Cs2Sn2O3 (Pnma)
functional: hybrid DFT (HSE06)
calculated energy gap: 3.41 eV

LiPd6Te (I4/mmm)
functional: DFT (r2SCAN)
calculated energy gap: 0.00 eV

TlMgPuCl6 (P-31c)
functional: hybrid DFT (HSE06)
calculated energy gap: 3.60 eV

Cd2Al2SiGeO8F2 (C2)
functional: hybrid DFT (HSE06)
calculated energy gap: 4.45 eV

Mn2Ni9Sb (P4/mmm)
functional: DFT (PBEsol)
calculated energy gap: 0.00 eV

Li4Ta3NbO12 (R3)
functional: GW (G0W0@r2SCAN)
calculated energy gap: 5.62 eV
experiment: LiNb0.25Ta0.75O3 (alloy, R3c): band gap 4.18 eV (diffuse reflectance)

Tl2AgCaBr5 (Cmc2_1)
functional: hybrid DFT (HSE06)
calculated energy gap: 3.58 eV

Cs4K3RbTe4 (P-43m)
functional: evGW@r2SCAN
calculated energy gap: 3.69 eV

Ba2Mg4Au2ZnCd (P4mm)
functional: v2-sregTM
calculated energy gap: 0.00 eV

PtSSe (C2/m), +2.4% biaxial strain in the (100) plane
functional: DD-RSH-CAM
calculated energy gap: 0.93 eV

Cs2Ag2PaTe4 (C2/m)
functional: hybrid DFT (HSE06)
calculated energy gap: 1.34 eV

CuMoO2 (R-3m)
functional: r2SCAN+U
calculated energy gap: 2.23 eV